First-principles data

crystal	space group	functional	V/N [Å3/atom]	lab value
CaBi2	Cmcm, No. 63	optB88-vdW	31.1	volume 30.82 Å³/atom (diffraction)